First-principles data

CaAlSiN3 in Cc by an estimate of Ce³⁺'s light (PBEsol ΔSCF and a learned potential's force constants, scaled to measurement) -> estimated Ce³⁺ 5d→4f emission energy 2.34 eV